Computed values

Al on Zr's site in ZrF4 [P21/c] (in the growth that favours it most) was studied in r2SCAN with HSE06 band edges (remark: further charges may be stable), where its formation energy (charge 0, Fermi level at VBM) equals 2.97 eV and its formation energy (charge -1, Fermi level at VBM) equals 5.38 eV.

InNb4C2As [P-6m2] was studied in r2SCAN, where its principal EFG component Vzz at the As site equals -4.23 ×10²¹ V/m², its asymmetry parameter η of the As EFG tensor equals 0.00, its As quadrupolar coupling constant CQ (absolute value) equals 31.8 MHz and its position of the highest-frequency peak in the arsenic NQR spectrum equals 15.9 MHz.

In experiments on ZnGeAs2 (I-42d), the band gap is 1.15 eV. chalcopyrite zinc germanium arsenide (based on the r2SCAN crystal structure) was studied in DD-RSH-CAM with spin-orbit coupling, where its calculated energy band gap equals 1.09 eV.

NbIr3Ba4O12 [R-3m] was studied in r2SCAN, where its energy spacing of the two uppermost valence bands equals 0.15 eV.

Sn2Al3RhY3 [P-62m] was studied in r2SCAN, where its shear modulus μ equals 61.0 GPa, its modulus of elasticity in tension equals 148 GPa, its ν equals 0.21, its theoretical density equals 5.83 g/cm³, its bulk modulus B equals 85.6 GPa and its elastic anisotropy (universal index) equals 0.38.

Within r2SCAN, the (001) facet of FeMo5Ta6 [Immm] is found to have a WF of 4.71 eV.

Within r2SCAN+rVV10, the (100) facet of Yb3CeS6 [P2_1/m] (S termination above Yb) is found to have a scalar surface stress ½ Tr f (positive if tensile) of 0.7 N/m.

Co5Fe2 [R-3m] was studied in r2SCAN, where its compression modulus equals 202 GPa.

SiGe7 [P-4m2] (at 1.5 GPa) was studied in r2SCAN, where its direction-averaged hole mass mh (harmonic mean) equals 0.094 m_e.

Mg3Ni2Sn2 [R-3m] was studied in r2SCAN, where its unscreened free-carrier plasma energy ħω_p equals 5.32 eV, its lowest bare plasma energy over all polarisations equals 4.75 eV, its lowest volume plasmon energy Ep equals 13.94 eV, its opaque-surface solar absorptance α_sol equals 42 %, its daylight transmittance of a 10 nm film equals 21 % and its width of the hyperbolic region equals 0.00 eV.

Within r2SCAN+U, FeSb3(PO4)6 [R3] is found to have a density of states effective mass for electrons of 20 m_e, an effective conduction band density of states (300 K) of 2.3e+21 cm^-3, an energy offset of the next same-spin conduction band of 0.01 eV, an energy offset to the CBM of the other spin channel of 0.21 eV, a hole effective mass of 23 m_e and a hole density-of-states effective mass of 11 m_e.

Within AM05, Au2Rb2Cs2HCl [P2/m] (remark: doubtful: it includes the strain energy of another functional's geometry) is found to have an alloy formation enthalpy from the P2/m parent compounds Cs4Au2HCl and Rb4Au2HCl of 2.891 meV per atom.

Within r2SCAN, MoNaKO4 [P2_1/m] is found to have an energy spacing of the two uppermost valence bands of 0.00 eV.

Valence-band holes in AgBa2Si3 [Fddd] was studied in r2SCAN with spin–orbit coupling (remark: The undoped crystal's own electrons and holes change the coefficient by 10 μV/K or more up to 10¹⁹ per cm³ at 300 K, up to 10²⁰ at 600 K and up to 10²¹ at 900 K, and the second set's often at heavier doping and lower temperature too. Those values, of which some even have their sign reversed, hang on the gap, and on giving electrons and holes the same relaxation time. r2SCAN usually makes a gap too narrow), where its Seebeck coefficient S at T = 300 K and doping concentration 1e+18 cm⁻³ equals 13 μV/K, its Seebeck coefficient S at T = 300 K and doping concentration 1e+19 cm⁻³ equals 132 μV/K, its Seebeck coefficient S at T = 300 K and doping concentration 1e+20 cm⁻³ equals 221 μV/K and its Seebeck coefficient S at T = 300 K and doping concentration 1e+21 cm⁻³ equals 59 μV/K.

yttrium ruthenate pyrochlore was studied in r2SCAN, where its average linear thermal expansion coefficient at 300 K equals 7.6 ppm/K, its linear thermal expansivity α averaged over the range 300–1000 K equals 8.9 ppm/K, its fully quasi-harmonic thermal expansion coefficient at 300 K equals 7.9 ppm/K, its mean Gruneisen coefficient γ(300 K) equals 1.71, its thermal pressure coefficient γV at 300 K equals 4.6 MPa/K and its zero-point lattice expansion ΔV/V equals 0.67 % of volume.

Within r2SCAN+rVV10, InTl3Li2I6 [C2/m] is found to have a formation energy per atom of -0.86 eV atom⁻¹.

Cu4Ca2Si3P [P4mm] was studied in r2SCAN, where its shear modulus μ equals 65.4 GPa, its modulus of elasticity in tension equals 162 GPa, its ν equals 0.23, its theoretical density equals 4.72 g/cm³, its bulk modulus B equals 101 GPa and its elastic anisotropy (universal index) equals 0.15.

Ga2CuAuO4 [P-6m2] (external pressure of 4 GPa) was studied in HSE06 (remark: without LO-TO splitting), where its maximum zone-center phonon frequency (no LO-TO splitting) equals 770 cm-1.

Conduction-band electrons in SnAu2K2S4 [P-1] was studied in r2SCAN with spin–orbit coupling, where its maximum PF/τ at 300 K equals 3.6 ×10¹⁰ W/(m K² s), its maximum PF/τ at 600 K equals 9.4 ×10¹⁰ W/(m K² s) and its maximum PF/τ at 900 K equals 15 ×10¹⁰ W/(m K² s).

Within HSE06, AuZnAgSiTe4 [I-4] is found to have a calculated minimum direct energy gap of 1.13 eV, a theoretical density of 6.35 g/cm³ and a formation energy ΔEcp relative to the most competing phases of 17 meV per atom.

Ga6IrLa [P4/mmm] was studied in r2SCAN, where its principal EFG component Vzz at the La site equals 7.25 ×10²¹ V/m², its asymmetry parameter η of the La EFG tensor equals 0.00, its La quadrupolar coupling constant CQ (absolute value) equals 36.1 MHz and its position of the highest-frequency peak in the lanthanum NQR spectrum equals 7.74 MHz.

CrV2WN4 [Cmmm] was studied in HSE06, where its largest atomic spin magnetic moment equals 2.846 Bohr magnetons.

A 2D slab of GaTeSiAs (bilayer, 180° twist, Te on top of Si) was studied in HSE06+D3 (remark: doubtful), where its electron affinity equals 4.37 eV.

Zn2Mg15Ba2 [R-3m] was studied in r2SCAN, where its ωp equals 3.21 eV, its rms electron group velocity at EF equals 4.46 ×10⁵ m/s, its λ × ρ0 equals 23.1 ×10⁻¹⁶ Ω m², its minimum plasma frequency equals 2.97 eV, its ωp,max equals 3.65 eV and its best-axis ρλ equals 18.1 ×10⁻¹⁶ Ω m².